Simulation summary

When YAu3Si2 [P6/mmm] is calculated with AM05, the formation energy from the elements is -0.34 eV per atom.
We ran r²SCAN on MnCoRh2 [P4/mmm] and found that its formation energy from the elements is -0.20 eV per atom.
When SrB2O3F2 [P31m] is calculated with rev-vdW-DF2, the formation energy from the elements is -3.12 eV per atom.
We ran r²SCAN on Ba3Pt2Ag4 [C2/m] and found that its formation energy from the elements is -0.46 eV per atom.
When SrCu2Ga [C2/m] is calculated with PET-OMAD-S (machine-learned potential), the formation energy from the elements is -0.24 eV per atom.
We ran PET-OMat-S (machine-learned potential) on FeCoNi2 [P4/mmm] and found that its formation energy from the elements is -0.07 eV per atom.
We ran r²SCAN on CsHg [P-1] and found that its formation energy from the elements is -0.25 eV per atom.
We ran revTPSS on wurtzite ZnO [P63mc] and found that its formation energy from the elements is -1.35 eV per atom. In experiments on it, the formation enthalpy is -348.28 kJ/mol (zincite, 298 K).
When Ti7CoCu8 [Pmm2] is calculated with WC (remark: doubtful: it includes the strain energy of another functional's geometry), the formation energy from the elements is -0.11 eV per atom.
We ran r²SCAN on Eu2ScNbO7 [Imma] and found that its formation energy from the elements is -3.32 eV per atom.
When Li2TaVS4 [P-6m2] is calculated with r²SCAN, the formation energy from the elements is -1.39 eV per atom.
When NaSr4GdYAl(BO3)6 [P1] is calculated with r²SCAN, the formation energy from the elements is -3.08 eV per atom.
When AgCu2 [I4/mcm] is calculated with PET-MAD-S 1.6 (machine-learned potential), the formation energy from the elements is 0.41 eV per atom.
When delta-NiIn [Pm-3m] is calculated with r²SCAN, the formation energy from the elements is -0.12 eV per atom. When NiIn (P6/mmm) is measured, the formation enthalpy is -47.3 kJ/mol, or -0.245 eV per atom (at 298 K).
We ran r2SCAN+rVV10 on Rb5PtAs2 [P63/mmc] and found that its formation energy from the elements is -0.47 eV per atom.
When MgCu5Ga7 [Imm2] is calculated with r²SCAN, the formation energy from the elements is -0.08 eV per atom.
When Tl2HgPaBr6 [P1] is calculated with r2SCAN+rVV10, the formation energy from the elements is -1.18 eV per atom.
When a chemically disordered alloy of Rh0.25Fe0.75Ga3 [P42/mnm] is calculated with r²SCAN, the formation energy from the elements is -0.19 eV per atom.
We ran HSE06 on Ba2BiNbO6 [R3] (remark: doubtful: it includes the strain energy of another functional's geometry) and found that its formation energy from the elements is -2.48 eV per atom.
When Bi4Sb3Te [Pm] is calculated with r2SCAN+rVV10, the formation energy from the elements is -0.01 eV per atom.
When YGaF6 [Fm-3m] is calculated with r²SCAN, the formation energy from the elements is -3.65 eV per atom.
When Ir5Zn3 [P-6m2] (non-spin-polarized) is calculated with r²SCAN, the formation energy from the elements is -0.06 eV per atom.
When SiB5C [Cm] is calculated with r²SCAN, the formation energy from the elements is -0.03 eV per atom.
When TlSbF6 [R-3] is calculated with r2SCAN+rVV10, the formation energy from the elements is -2.50 eV per atom.